crystal  symmetry  system  functional  result  experimental value
NiZr₃O  Cmcm  -3% biaxial strain parallel to (001)  PBEsol+DMFT  electronic heat capacity coefficient γ 7.825 mJ/(mol K²)  -
CoPtSe4  C2/m  sheet, 1 layer  PBEsol+DMFT  electronic heat capacity coefficient γ 8.070 mJ/(mol K²)  -
GaMg₆Ca  Amm2  -  r²SCAN  energy above hull 116 meV/atom; cohesive energy 1.93 eV/atom; states at Fermi level 0.41 per eV per atom; unenhanced Sommerfeld coefficient 7.76 mJ/(mol K²); density 2.27 g/cm³  -
Sn₅AuCo₄  P4/mmm  -  PBEsol+DMFT  electronic heat capacity coefficient γ 44.77 mJ/(mol K²)  -
caesium perchlorate (CsClO₄)  P4/n  -  a learned potential, harmonic, on a structure that the potential relaxed and DFT didn't  ratio of the lowest phonon gap's upper edge to its lower (1 if there is no gap) by a learned potential 3.59; zero-point energy by a learned potential 81.8 meV per atom; vibrational entropy at 298 K by a learned potential 165.0 J/(mol K)  CsClO4 (Pnma): standard entropy = 175.1 J/(mol K) (298.15 K, evaluated compilation)
BiAgPdNi₅  Amm2  -  PBEsol+DMFT  electronic heat capacity coefficient γ 56.000 mJ/(mol K²)  -
Co₃NiHf₈  P4/mmm  -  PBEsol+DMFT  electronic heat capacity coefficient γ 48.76 mJ/(mol K²)  -
ScRuRhGa  Pmmm  -  r²SCAN  energy above hull 0.0 meV/atom; cohesive energy 5.44 eV/atom; states at Fermi level 0.40 per eV per atom; unenhanced Sommerfeld coefficient 3.76 mJ/(mol K²); density 8.98 g/cm³  -